First-principles data

Within r2SCAN, Ra₂NdCu₂NbO₈ in P4/mmm is found to have a net non-4f magnetic moment of 0.00 μB per formula unit.

ScPt₅As in P4/mmm was studied in HSE06, where its lowest zone-center optical phonon frequency (negative if imaginary) equals 82.45 cm^-1.

Within r2SCAN, LiMgAuSn in F4̄3m is found to have a modulus of elasticity in shear of 20.0 GPa, a Young modulus of 54.9 GPa, a Poisson's ratio σ of 0.37, a density ρ of 7.92 g/cm^3, a bulk modulus under hydrostatic loading of 70.7 GPa and a universal anisotropy of 12.

A missing Mg atom (VMg) in ordered Mg₀.₅Cd₀.₅Se in P3m1 was studied in r2SCAN+rVV10 with HSE06 band edges, where its (-1/-2) CTL above the VBM equals 1.33 eV and its (-1/-2) CTL below the CBM equals 1.03 eV.

Within rev-vdW-DF2, CdSnS₂ in P4/mmm is found to have a heat of formation of -0.59 eV per atom.

The (110) surface plane of Cu₂FeSnS₄ in P4̄2m (outermost layer half a plane of Cu, subsurface S) was studied in r2SCAN, where its electron work function equals 5.38 eV.

La₆Sb₅As in C2/m was studied in r2SCAN+rVV10 (remark: metallic, and in good metals electrons carry most of the heat), where its Pugh's ratio B/G equals 1.70, its longitudinal wave velocity equals 4.12 km s⁻¹, its speed of sound (transverse waves) equals 2.37 km s⁻¹, its average elastic wave velocity v_m equals 2.63 km s⁻¹, its θ_Debye equals 242 K and its κ_min equals 0.47 W/m·K.

Within r2SCAN+rVV10, ordered W₀.₂₅Mo₀.₇₅TeS in P6̄m2 is found to have a vibrational Helmholtz free energy at 50 K of 40 meV/atom, a vibrational Helmholtz free energy at 100 K of 37 meV/atom, a vibrational Helmholtz free energy at 200 K of 22 meV/atom, a vibrational Helmholtz free energy at 298 K of -3 meV/atom, a vibrational Helmholtz free energy at 600 K of -121 meV/atom and a vibrational Helmholtz free energy at 1000 K of -336 meV/atom.

Within PET-OMat-S (machine-learned potential), Ti₂FeH₂ in I4/mmm is found to have a lowest zone-center optical phonon frequency (negative if imaginary) of 185.0 cm^-1.

Within HSE06+SOC, electrons in Cs2PdH4 in P42/mnm is found to have a maximum power factor divided by relaxation time at 300 K with a Seebeck coefficient magnitude of at least 100 μV/K of 9.3 ×10¹⁰ W/(m K² s).

Within vdW-DF-cx, PdS₂O₇ in P2₁/c is found to have a heat of formation of -0.99 eV per atom.

MnAu₅ in P6̄2m ([0001], [11̄00] shear strain component = +2.25%) was studied in r2SCAN, where its magnetization M equals 0.75 Bohr magnetons per atom.

CrMnO₄ in Cmcm was studied in r2SCAN0 (remark: not the ground state), where its maximum local spin moment equals 4.412 μB.

Within r2SCAN, Sr2Mg3Al in R-3m is found to have an optical absorption per unit volume of a small spherical particle in water between 400 and 700 nm of 31 μm²/μm³ and an optical absorption per unit volume of a small spherical particle in water between 700 and 1350 nm of 4.4 μm²/μm³.

Within r2SCAN+D3(BJ), RhBr3 in C2/m is found to have a lowest zone-center optical phonon frequency (negative if imaginary) of 77.75 cm^-1.

Within r2SCAN, the (110) surface of CuInTe2 in I-42d is found to have a surface ionisation energy of 4.83 eV.

Within r2SCAN+rVV10, FrAgCl₂ in Cmcm is found to have a mean net atomic charge of Fr from Bader analysis of 0.87 e, a mean net atomic charge of Ag from Bader analysis of 0.56 e and a mean net atomic charge of Cl from Bader analysis of -0.71 e.

LaY2C6 in C2/m was studied in r2SCAN, where its worst-axis ρ_0λ equals 14.5 ×10⁻¹⁶ Ω m².

Within r2SCAN+U+rVV10, Tl₃VCl₆ in P2₁/c is found to have a net magnetization of 0.083 T.

Within r2SCAN, Mg₃ZrIr₄ in P4/mmm is found to have an optical absorption per unit volume of a small spherical particle in water between 400 and 700 nm of 16 μm²/μm³ and an optical absorption per unit volume of a small spherical particle in water between 700 and 1350 nm of 7.0 μm²/μm³.

rocksalt InSe in Fm3̄m (uniaxial ε_[001] = +3%, ε_⊥ = 0) was studied in LDA, where its lowest zone-center optical phonon frequency (negative if imaginary) equals 62.36 cm^-1.

MgReF₆ in R3̄ was studied in r2SCAN, where its rhenium site moment equals 1.49 μB and its fluorine site moment equals 0.07 μB.

Within HSE06, the (011) surface plane of BaIn₂Se₄ in Fddd (outermost layer Se, subsurface 3 Se, from the bulk band edges) is found to have a surface ionisation energy of 6.41 eV.

Within revTPSS, Al₂SiSe in I4̄2d is found to have an effective mass of electrons of 0.34 m_0.

Measurements on Li3PO4 (Pnma) find a density of 2.45 g/cm³ (orthorhombic (S1_2)). Within r2SCAN, Li3PO4 in Pnma is found to have a modulus of elasticity in shear of 44.0 GPa, a Young modulus of 111 GPa, a Poisson's ratio σ of 0.26, a density ρ of 2.46 g/cm^3, a bulk modulus under hydrostatic loading of 76.2 GPa and a universal anisotropy of 0.19.

Within HSE06, NaZnSb in P6̄m2 is found to have a computed energy band gap of 0.53 eV.

Within r2SCAN+rVV10, Rb₂IrBr₄F₂ in I4/mmm is found to have a closest Ir–F contact distance of 1.94 Å, a closest Ir–Br contact distance of 2.48 Å and a closest Rb–Br contact distance of 3.49 Å.

Ag₆AuGe in Amm2 was studied in r2SCAN, where its Drude plasma energy ħΩ_p equals 5.59 eV, its rms Fermi velocity ⟨v_F²⟩^(1/2) equals 8.83 ×10⁵ m/s, its ρ_0λ product equals 14.7 ×10⁻¹⁶ Ω m², its lowest plasma frequency ω_p equals 4.97 eV, its Drude plasma energy (maximum over directions) equals 6.43 eV and its ρλ along the most favorable axis equals 12.1 ×10⁻¹⁶ Ω m².

Experiment gives TaC (Fm-3m) a volume of 11.04 Å³/atom (diffraction). Within TM, rocksalt TaC is found to have a volume per atom of 11.0 Å^3/atom.

Within r2SCAN+SOC, Ca2Ga2Se2S3 in P-3m1 is found to have a thermoelectric power of the undoped crystal at 900 K of -582 μV K⁻¹.

Within r2SCAN+SOC, C8H4F3N in P21/c is found to have a magnitude of the valence-band spin splitting of 0.00 meV, a spin-splitting parameter α of the valence band of 0.00 eV Å, a conduction-band spin splitting of 0.00 meV and a CB spin-splitting coefficient α of 0.00 eV Å.

Within r2SCAN, YCo₂CP in Cmcm is found to have a DOS at the Fermi level of 0.54 per eV per atom.